Reported measurements

formula	cell volume (lab-measured) [Å³]
BaTiO3 (P63/mmc, Z = 6, powder X-ray diffraction)	397
GdRu4P12 (skutterudite, Im-3, Z = 2)	519